{"compound": "Rb3Lu(AsO4)2", "space_group": "P-3m1, No. 164", "method": "r2SCAN", "energy above hull [meV/atom]": 7, "cohesive energy [eV/atom]": 4.70, "density [g/cm³]": 4.96}
{"compound": "NbCoAl2", "space_group": "P4/mmm, No. 123", "method": "r2SCAN", "quadrupole coupling size (Co) [MHz]": 28.7, "highest NQR line (Co) [MHz]": 6.15, "field gradient Vzz (Al) [×10²¹ V/m²]": -0.94, "field gradient's asymmetry (Al)": 0.00, "quadrupole coupling size (Al) [MHz]": 3.34, "highest NQR line (Al) [MHz]": 1.00}
{"compound": "Hg2ZnS3", "space_group": "Cmc21, No. 36", "system": "Hg-on-Zn antisite defect (Hg_Zn), in the growth limit that most favours this defect", "method": "r2SCAN with HSE06 band edges", "remark": "further charges may be stable", "formation energy with Fermi level in mid gap [eV]": 0.22}
{"compound": "barium titanate", "space_group": "C2/c, No. 15", "method": "r2SCAN", "remark": "without LO-TO splitting", "top optical phonon [cm⁻¹]": 768, "experiment": "BaTiO3 (tetragonal perovskite, P4mm): highest zone-centre phonon 520 cm⁻¹ (powder, 300 K, Raman spectroscopy)"}
{"compound": "Sc2Pt2Ga", "space_group": "C2/c, No. 15", "method": "r2SCAN", "colour CIELAB (L*)": 75, "colour CIELAB (a*)": 4, "colour CIELAB (b*)": 6, "colour CIELAB (C*)": 7}
{"compound": "NaLiHgF6", "space_group": "P312", "method": "PBEsol", "density of states within about 0.2 eV of the Fermi level [states/eV per atom]": 1.124}
{"compound": "Ba3YIrO6", "space_group": "R-3c, No. 167", "system": "holes", "method": "HSE06 + SOC", "remark": "The holes are so heavy that they may hop rather than move in bands, which the calculation assumes", "highest power factor over relaxation time (300 K) [×10¹⁰ W/(m K² s)]": 5.9, "highest power factor over relaxation time (600 K) [×10¹⁰ W/(m K² s)]": 4.8, "highest power factor over relaxation time (900 K) [×10¹⁰ W/(m K² s)]": 3.8}
{"compound": "C14H8O4", "space_group": "P21/c", "method": "r2SCAN+rVV10", "nearest neighbours (H–O) [Å]": 1.00, "nearest neighbours (C–H) [Å]": 1.08, "nearest neighbours (C–O) [Å]": 1.24, "nearest neighbours (C–C) [Å]": 1.38}
{"compound": "CdPoI6", "space_group": "C2/m, No. 12", "method": "r2SCAN+rVV10", "energy of formation [eV per atom]": -0.38}
{"compound": "YSc2Zn3", "space_group": "P4/mmm, No. 123", "method": "r2SCAN", "net moment [μB per atom]": 0.00}
{"compound": "F-43m ZnSe(110) on P21/c Ca3WO6(001), fit 4", "method": "r2SCAN+rVV10 with HSE06 band edges", "valence offset (film less substrate) [eV]": 1.76, "conduction offset (film less substrate) [eV]": -0.519}
{"compound": "ZrBe13", "space_group": "Fm-3c, No. 226", "method": "r2SCAN", "volume [Å³ per atom]": 8.9}